Calculated properties

B2 iron monosilicide / LDA / bulk elastic modulus: 274 GPa [measured: bulk modulus = 225 GPa (powder, experimental equation of state to 67 GPa)]